First-principles data

[r2SCAN] Ga2AuCuCa [I-4m2, no. 119]: states at the Fermi level = 0.42 per eV per atom
[r²SCAN+rVV10] Bi2BaO6 [P-31m, no. 162]: shear modulus = 33 GPa, Young's modulus = 86 GPa
[r2SCAN] Na2Cd2PoO6 [C2/m]: mean Bader basin volume (Na) = 8.6 Å³, mean Bader basin volume (Cd) = 14.9 Å³, mean Bader basin volume (Po) = 11.9 Å³, mean Bader basin volume (O) = 16.1 Å³
[r²SCAN+rVV10] kochkarite (Bi4PbTe7) [P-3m1, no. 164]: lattice thermal conductivity along a at 300 K by the Boltzmann equation in r2SCAN = 1.54 W/(m K), lattice thermal conductivity along b at 300 K by the Boltzmann equation in r2SCAN = 1.54 W/(m K), lattice thermal conductivity along c at 300 K by the Boltzmann equation in r2SCAN = 0.53 W/(m K), free path beyond which half of the heat is carried at 300 K by the Boltzmann equation in r2SCAN = 19.7 nm, mean lattice thermal conductivity with one isotope of each element at 300 K by the Boltzmann equation in r2SCAN = 1.21 W/(m K), share of the heat-carrying phonons' scattering that is by four-phonon collisions at 300 K by the Boltzmann equation in r2SCAN = 8.8 % [expt.: thermal conductivity 1.71 W/(m K) (in the basal plane, 295 K, less the electrons' part, phonon part of the measured thermal conductivity), thermal conductivity 0.52 W/(m K) (along c, 295 K, less the electrons' part, phonon part of the measured thermal conductivity)]
[r2SCAN] CsBeAsO4 [Pna21]: energy above hull = 0.0 meV/atom, cohesive energy = 4.77 eV/atom, density = 4.34 g/cm³
[r2SCAN] W6V7 [R-3m, no. 166]: interband ε2 (3 eV) = 23, interband ε2 (5 eV) = 24
[PBEsol] TiNb2Mg2 [I4/mmm, no. 139], fixed Mg2Hf2Ti cell (remark: without LO-TO splitting): highest zone-center phonon = 250 cm-1
[PBEsol] Ga4Ni2Ca3 [C2/m, no. 12]: theoretical band gap = 0.0 eV
[an estimate of Ce³⁺'s light (PBEsol ΔSCF and a learned potential's force constants)] Ba4SrH4(CN2)3 [P4/mbm, no. 127]: estimated Stokes shift of Ce³⁺ = 0.68 eV, estimated width of each of Ce³⁺'s two emission bands at 300 K = 434 meV
[r2SCAN] Y13Lu3O24 [C2, no. 5]: mean Bader basin volume (Lu) = 12.5 Å³, mean Bader basin volume (Y) = 12.9 Å³, mean Bader basin volume (O) = 16.0 Å³
[r²SCAN+U] SnMnTl2F6 [R-3, no. 148]: theoretical least direct gap = 2.54 eV, theoretical band gap with spin-orbit coupling = 2.20 eV
[r2SCAN] Zr8C2SO [C2/m, no. 12]: mean distance from O to its 6 nearest neighbours = 2.384 Å, mean distance from S to its 6 nearest neighbours = 2.483 Å
[r2SCAN] antimony phosphate [Cmcm, no. 63]: formation energy = -2.0 eV/atom
[r2SCAN] Eu2Pt4AlSi3 [P-4m2]: resistivity times mean free path along worst axis = 32.7 ×10⁻¹⁶ Ω m²
[r2SCAN] WV2Si2 [P4/mbm, no. 127]: volume = 13 Å³/atom
[rev-vdW-DF2] Ga3BN2P2 [P-4m2, no. 115]: elastic constant C44 = 100.7 GPa, Poisson's ratio (Hill average) = 0.240, Vickers hardness (empirical estimate) = 12.84 GPa, longitudinal speed of sound in a polycrystal = 7.298 km/s, transverse speed of sound in a polycrystal = 4.269 km/s, elastic Debye temperature = 587.8 K
[r2SCAN] RuNbGe [P-6m2, no. 187]: formation energy = -0.4 eV/atom
[r²SCAN+U shifted to the HSE06 gap] Tl2Co(SO4)2·6H2O [P2_1/c, no. 14]: onset of direct absorption at 1 per μm = 6.05 eV, theoretical onset above band gap = 1.01 eV, onset of direct absorption at 10 per μm = 6.63 eV, direct absorption at 589 nm = 0.00 per μm, efficiency of an ideal solar cell 0.5 μm thick by direct absorption = 0.0 %
[r²SCAN+U shifted to the HSE06 gap] VAlLi2O4 [P-1, no. 2]: refractive index at long wavelengths = 1.89, electronic permittivity = 3.56, refractive index at 589 nm = 1.94, birefringence at long wavelengths = 0.214, birefringence at 589 nm = 0.301, Abbe number = 14
[r2SCAN] YSb3O9 [Cmcm]: mean Bader charge (Y) = 2.38 e, mean Bader charge (Sb) = 3.11 e, mean Bader charge (O) = -1.30 e
[r2SCAN] InRu4Zr5 [P4/mmm, no. 123], [100] axis strained uniaxially by +1.2%: theoretical band gap = 0.0 eV
[r2SCAN] Pu3Li4S8 [R-3m, no. 166]: cohesive energy = 4.29 eV/atom, density = 4.89 g/cm³
[r2SCAN] L12 hafnium trialuminide: plasma energy = 7.3 eV, root mean square Fermi speed = 0.94 ×10⁶ m/s, states of both spins at Fermi level = 0.39 per eV per atom, electron phonon coupling lambda = 0.38, transport electron phonon coupling = 0.41, phonon energy below which half of the transport coupling lies = 25 meV
[r2SCAN] ScCu2O4(111) surface [C2/c, no. 15], top layer 2 O, then ScO, from the bulk band edges: surface electron affinity = 5.3 eV
[r2SCAN] MnMgBi2S4Br2 [C2/m, no. 12]: hole mass (at 2° from a) = 0.68 m_e, hole mass (along b) = 0.76 m_e, hole mass (at 2° from the normal to the ab plane) = 5.0 m_e
[r2SCAN] BaU2O7 [I41/amd] (remark: without LO-TO splitting): highest zone-center phonon = 742 cm-1
[r²SCAN and r²SCAN+rVV10] InSiSe3 [P-31m, no. 162]: highest polar longitudinal frequency = 434 cm-1
[r²SCAN+rVV10] BiKCs2Cl6 [P2_1/c, no. 14]: formation energy = -2.0 eV/atom
[r²SCAN+rVV10] MgAc6Ge2S14 [P3, no. 143]: field gradient Vzz (Mg) = 0.24 ×10²¹ V/m², field gradient's asymmetry (Mg) = 0.00, quadrupole coupling size (Mg) = 1.15 MHz, highest NQR line (Mg) = 0.346 MHz
[r²SCAN+rVV10] NaCl-type indium monotelluride: magnetic moment = 0.0 μB/atom
[r2SCAN] cubic perovskite STO, using the r2SCAN-rVV10 relaxed structure: electronic permittivity = 5.63 [expt.: electronic permittivity 6.2 (from n squared)]
[r²SCAN+rVV10] P63/mmc Mg(10-11) on R32 Ga7Te10(01-12) (remark: this method failed a lab check: work of separation): work of separation = 1.11 J/m²